* manganese chloride (Mn₂Cl₃) (space group #216): r2SCAN mean atomic volume 26.6 Å³/atom
* Ag₂HgBr₄ (silver tetrabromomercurate(II)) (space group #65): r2SCAN+rVV10 mean atomic volume 26.6 Å³/atom
* vanadium niobium nitride (VNbN₂) (space group #187): r2SCAN mean atomic volume 9.6 Å³/atom
* cubic scandium(III) nitride, under biaxial strain of +0.75% in the (001) plane: WC mean atomic volume 11.3 Å³/atom; vs experimental value: unstrained ScN (Fm-3m): volume = 10.94 Å³/atom (diffraction)
* AlCl₃ (aluminum trichloride) (space group #167): PBEsol mean atomic volume 20.0 Å³/atom; vs experimental value: AlCl3 (C2/m): volume = 22.09 Å³/atom (diffraction)
* cerium cobalt silicide (CeCoSi) (space group #129), NM calculation: PBE mean atomic volume 18.0 Å³/atom
* potassium indium bismuth arsenide (K₃InBiAs) (space group #26): r2SCAN mean atomic volume 33.5 Å³/atom
* potassium iron oxide (KFeO₃) (space group #148): r2SCAN mean atomic volume 13.0 Å³/atom
* Sn₂K₂SbAs (space group #26): r2SCAN mean atomic volume 34.2 Å³/atom
* palladium titanium telluride (PdTiTe₂) (space group #156): r2SCAN+rVV10 mean atomic volume 25.9 Å³/atom
* BaCaPb (space group Pnma): HSE06 mean atomic volume 39.2 Å³/atom
* BaLaSc2O5 (space group P4/mmm): PBE mean atomic volume 15.0 Å³/atom